DFT results

1. CaCrO3 (Pnma): r2SCAN density 4.45 g/cm³, cohesive energy 5.50 eV/atom
2. indium aluminum oxide (InAlO3) (R3m, No. 160): PBEsol lowest optical phonon at the zone centre (negative if imaginary) 179.3 cm⁻¹
3. B2 CaCd (Pm-3m): r2SCAN share of sunlight that a flat surface absorbs 30 %, plasmonic quality −ε1/ε2 at 555 nm 0.24, reflectance at 555 nm 51 %, transmittance of daylight through a film 10 nm thick 38 %, contrast of the reflectance between polarisations at 555 nm 0 points, ratio of the second-greatest to the greatest of the three principal plasma energies 1
4. potassium cobalt fluoride (K5Co2F12) (C2/m, No. 12): r2SCAN+U density 2.92 g/cm³, energy above competing phases 18 meV/atom
5. ZrPd2Si2 (I4/mmm): PBEsol density 7.691 g/cm³, mean distance to the nearest neighbour 2.470 Å, lattice constant a 3.905 Å, lattice constant c 10.20 Å, mean distance from the Pd site to its 4 nearest neighbours 2.411 Å
6. NbSiAs (P4/nmm, No. 129), ε_biax = -3.6% in the (001) plane, all other strains zero: PBEsol (remark: doubtful: the k-mesh, or the interpolation on it, may be too coarse) resistivity from phonons at 300 K (in the basal plane) 21.72 μΩ cm, resistivity from phonons at 300 K (along c) 34.16 μΩ cm, electron-phonon coupling constant λ 0.138, electrons' mean free path at 300 K 19.21 nm; vs lab value: unstrained NbSiAs (P4/nmm): resistivity 410 μΩ cm (300 K)
7. cesium cobalt chloride (Cs3CoCl5) (I4/mcm, No. 140): PBE density 3.22 g/cm³, energy above competing phases 0 meV/atom, cohesive energy 3.21 eV/atom
8. bismuth ruthenium selenide (BiRuSe) (P21/c, No. 14): r2SCAN density 10.15 g/cm³, energy above competing phases -39 meV/atom, cohesive energy 4.00 eV/atom